DFT results

r²SCAN+rVV10 predicts that Ba3GdTiS6 (space group R-3c) has a magnetization M of 0.00 μB/atom.
r2SCAN predicts that V6Sn2C (space group P-62m) has a V/N of 14.5 Å³ per atom.
r²SCAN+rVV10 gives CoPt2Te6 (space group C2/m) an interband contribution to ε_2 at 3 eV of 13 and an interband contribution to ε_2 at 5 eV of 8.8.
r2SCAN gives Zr2Ni9Zn (space group P4/mmm) an intraband plasma frequency of 2.71 eV, a r.m.s. Fermi speed of 2.92 ×10⁵ m/s, a ρ_0λ product of 23.4 ×10⁻¹⁶ Ω m², a minimum plasma energy ħω_p of 2.31 eV, a Drude plasma energy (maximum over directions) of 2.89 eV and a resistivity–mean free path product along the best axis of 19.9 ×10⁻¹⁶ Ω m².
r²SCAN+rVV10 predicts that LaNpO2I2 (space group P4mm) has an E_hull of 30 meV per atom, an E_coh of 5.83 eV atom⁻¹, a theoretical density of 7.17 g cm⁻³ and an E_form (SOC) of -2.835 eV atom⁻¹.
r2SCAN predicts that BaAg2GeS4 (space group I222) has a V/N of 23.9 Å³ per atom. In experiments on BaAg2GeS4 (I-42m), the volume is 23.36 Å³/atom (diffraction).
r²SCAN+rVV10 gives BiP2O6F (space group P21) a formation energy from the elements of -2.26 eV atom⁻¹.
r²SCAN+rVV10 shifted to the HSE06 gap gives C9H9CuNO2S (space group P-1) a n_∞ of 1.98, an electronic dielectric constant of 3.93, a real part of the complex refractive index at 589 nm of 2.14, a zero-frequency electronic birefringence Δn(0) of 0.673, a Δn(589 nm) of 0.928 and an energy at which direct absorption first reaches 1 per micrometre of 2.71 eV.
r2SCAN predicts that the (010) facet of TiW2 (space group Fmmm) has a vacuum work function of 4.70 eV.
r2SCAN predicts that LiBC4N4 (space group P-43m) has a calculated energy band gap of 6.81 eV.
PBEsol predicts that LaTa2Ge2 (space group I4/mmm) has an elastic modulus C33 of 226.9 GPa, an elastic modulus C44 of 98.90 GPa, an isotropically averaged Drude plasma energy of 3.846 eV, a ħω_p,ab of 4.312 eV, an ω_p ∥ c of 2.681 eV and a ρ_0λ averaged over transport directions of 19.46 10⁻¹⁶ Ω m².
r²SCAN+rVV10 gives Au2IBr (space group P2/c) a n(Au 5d) per atom summed over filled states of 9.7, an occupied Au 5d band center relative to the valence band maximum of -2.88 eV, a n(I 5p) per atom summed over filled states of 5.1, an occupied I 5p band center relative to the valence band maximum of -2.83 eV, a n(Br 4p) per atom summed over filled states of 5.3 and an occupied Br 4p band center relative to the valence band maximum of -3.28 eV.